Formula  Theory  Frequency of the lowest Γ-point optical mode (negative values denote imaginary frequencies) [1/cm]  κ_l,avg (300 K) [W/m-K]  κ_L (⊥ c, 300 K) [W/m-K]  Lattice thermal conductivity κ_L along c at room temperature [W/m-K]  Lattice thermal conductivity (κ_xx + κ_yy + κ_zz)/3 at room temperature with one isotope per element [W/m-K]  measured
3R-WS2  rev-vdW-DF2  290.9  120.3  179.0  3.071  165.6  WS2 (P63/mmc): thermal conductivity 53 W/(m K) (bilayer), thermal conductivity 124 W/(m K) (in the basal plane, 295 K), thermal conductivity 1.7 W/(m K) (along c, 295 K)